{"formula": "Li2Ti3O6", "sg": "Fddd, no. 70", "xc": "r2SCAN, for the best-conducting or the mean polarisation", "lowest plasmon energy for the electric field along the most conductive direction or averaged over directions [eV]": 1.80}
{"formula": "rubidium lanthanum tungstate", "sg": "C2/m, no. 12", "xc": "r2SCAN", "frequency of the most intense IR-active phonon [cm^-1]": 573, "maximum IR mode intensity [km/mol]": 2382, "total infrared absorption intensity [km/mol]": 10684, "highest polar LO phonon frequency [cm^-1]": 943}
{"formula": "Rb(HF)(H2PO4)", "sg": "Pna21, no. 33", "xc": "r2SCAN", "remark": "signs depend on the cell's orientation", "second-order nonlinear coefficient d31 [pm/V]": 0.07, "second-order nonlinear coefficient d33 [pm/V]": -0.05, "second-order nonlinear coefficient d32 [pm/V]": -0.03}
{"formula": "SrNiGe2", "sg": "R-3m, no. 166", "xc": "r2SCAN", "ħω_p [eV]": 4.56, "Fermi velocity vF (rms) [×10⁵ m/s]": 7.24, "product of resistivity and mean free path [×10⁻¹⁶ Ω m²]": 17.5, "lowest Drude plasma frequency [eV]": 3.31, "largest principal value of ωp [eV]": 5.07, "resistivity–mean free path product along the best axis [×10⁻¹⁶ Ω m²]": 14.4}
{"formula": "Ba2Ti4O9F2", "sg": "C2/m, no. 12", "case": "O-site Cl, Wyckoff position 2a at (0, 0, 0), chemical potentials most favourable to the defect", "xc": "r2SCAN with HSE06 band edges", "remark": "further charges may be stable", "E_form at the VBM (q = 0) [eV]": 2.40}
{"formula": "La3MnGaSe7", "sg": "P63, no. 173", "xc": "r2SCAN+rVV10 and HSE06", "frequency of the most intense IR-active phonon [cm^-1]": 158, "maximum IR mode intensity [km/mol]": 667, "total infrared absorption intensity [km/mol]": 3535, "highest polar LO phonon frequency [cm^-1]": 278}
{"formula": "film of Ca(001) on β-gallia-type Ga2O3(100)", "xc": "r2SCAN+rVV10", "interfacial distance [angstrom]": 1.07}
{"formula": "Sc2GaSi", "sg": "P21/m", "xc": "r2SCAN", "absorptive part of the interband relative permittivity at 3 eV": 13, "absorptive part of the interband relative permittivity at 5 eV": 11}
{"formula": "Fe3Rh", "sg": "I4/mmm", "case": "(110) surface", "xc": "r2SCAN", "specific surface energy [J/m^2]": 2.47}
{"formula": "CaZn3O4", "sg": "Cm", "case": "O vacancy, site 2a at 0.31 0 0.29, in the growth that favours it most", "xc": "r2SCAN with HSE06 band edges", "remark": "further charges may be stable", "E_form at the VBM (q = +2) [eV]": -3.93, "E_form at the VBM (q = 0) [eV]": 1.12}
{"formula": "Sr4RhAg2", "sg": "C2/m", "xc": "r2SCAN", "Rh-site Vzz [×10²¹ V/m²]": -3.74, "asymmetry parameter η of the Rh EFG tensor": 0.02, "Ag-site Vzz [×10²¹ V/m²]": 4.48, "asymmetry parameter η of the Ag EFG tensor": 0.07}
{"formula": "Fm-3m VH2(111) on Fm-3m PoO2(111)", "xc": "r2SCAN+rVV10", "remark": "this method failed a lab check: work of separation", "separation work [J/m^2]": 0.99}
{"formula": "La2O3(01-11) [P-3m1] grown on BaCu2S2(101) [Pnma]", "xc": "r2SCAN+rVV10", "separation work [J/m^2]": 1.14, "minimum distance across the interface d_min [angstrom]": 2.10, "interfacial dipole energy [eV]": -1.47}
{"formula": "potassium hexafluoronickelate(IV)", "sg": "Fm-3m, no. 225", "xc": "r2SCAN+U", "clamped-ion dielectric permittivity ε(∞)": 2.29, "ε_ionic": 2.53, "index of refraction (n)": 1.51, "birefringence Δn": 0.000, "reflectivity below the band gap": 0.042, "electronic contribution to the polarizability [Å³ per formula unit]": 9.35}
{"formula": "In5Ga2Sn", "sg": "P-1, no. 2", "xc": "r2SCAN", "remark": "metallic, and in good metals electrons carry most of the heat", "K/μ": 3.93, "longitudinal sound velocity [km/s]": 2.92, "shear sound velocity [km/s]": 1.27, "vm [km/s]": 1.44, "Debye temp. [K]": 146, "κ_min [W m-1 K-1]": 0.36}
{"formula": "C9H13CuN4S4", "sg": "P-1, no. 2", "xc": "r2SCAN+rVV10 shifted to the HSE06 gap", "static index of refraction (electronic only)": 2.13, "clamped-ion dielectric permittivity ε(∞)": 4.55, "index of refraction at 589 nm": 2.54, "birefringence in the long-wavelength limit": 0.758, "birefringence (λ = 589 nm)": 1.671, "direct absorption onset at α = 1 μm⁻¹ [eV]": 1.48}
{"formula": "anduoite (ruthenium diarsenide)", "xc": "r2SCAN", "average linear TEC at T = 1000 K [10⁻⁶/K]": 7.2, "average linear TEC at T = 1300 K [10⁻⁶/K]": 7.2}
{"formula": "SrAu2GeSe2S2", "sg": "C2, no. 5", "xc": "r2SCAN", "powder d_eff [pm/V]": 14.8, "largest second-harmonic generation d coefficient for all-parallel polarisations [pm/V]": 23.6, "nonlinear optical Miller delta δM [pm/V]": 0.078}
{"formula": "SbAsTeSe2", "sg": "R3m, no. 160", "xc": "r2SCAN+rVV10", "volume per atom [Å³/atom]": 26.8}
{"formula": "magnesium germanium nitride", "sg": "R3m, no. 160", "xc": "r2SCAN+rVV10", "calculated minimum direct energy gap [eV]": 0.704, "measured": "MgGeN2 (Pna21): band gap 4.28 eV (film, optical transmittance)"}
{"formula": "Ru2Ir2Co3", "sg": "Cm, no. 8", "xc": "PET-OMat-S (machine-learned potential)", "volume per atom [Å³/atom]": 13.0}
{"formula": "Sc2SiO5", "sg": "I41/amd", "case": "holes", "xc": "r2SCAN + SOC", "Seebeck coefficient at 600 K and a carrier concentration of 1e+18 cm⁻³ [μV K⁻¹]": 802, "Seebeck coefficient at 600 K and a carrier concentration of 1e+19 cm⁻³ [μV K⁻¹]": 604, "Seebeck coefficient at 600 K and a carrier concentration of 1e+20 cm⁻³ [μV K⁻¹]": 406, "Seebeck coefficient at 600 K and a carrier concentration of 1e+21 cm⁻³ [μV K⁻¹]": 215}
{"formula": "IrCo2NiGa4", "sg": "R-3m", "case": "(11-20) surface, 4.1 Å film", "xc": "r2SCAN", "density of states within about 0.2 eV of the Fermi energy [states/eV per atom]": 0.478, "highest spin magnetic moment among all atomic sites [μ_B]": 1.678}
{"formula": "Y2SnP", "sg": "R-3m", "xc": "r2SCAN+rVV10", "reflectivity (450 nm) [%]": 40, "reflectivity (550 nm) [%]": 37, "reflectivity (633 nm) [%]": 48, "reflectivity (650 nm) [%]": 49}